Simulation summary

Eliashberg theory (on r2SCAN's linear response, with PBEsol's spin-orbit correction) gives PdBi2 (Fm-3m) (spin-orbit: if heavy) a λep (r2SCAN, with any SOC correction) of 0.43, a r2SCAN logarithmically averaged phonon energy ħω_log, with the spin-orbit coupling correction if any of 8.0 meV, a Sommerfeld coefficient γ (r2SCAN, SOC-corrected where applicable) of 3.98 mJ/(mol K²), a r2SCAN London penetration depth λL in the clean limit, including any SOC correction of 53 nm and a λ × mean-squared phonon energy from r2SCAN (SOC correction included, if any) of 39 meV². When PdBi2 (I4/mmm) is measured, the Sommerfeld coefficient is 7.38 mJ/(mol K²) (at a low temperature, by relaxation calorimetry, on a single crystal).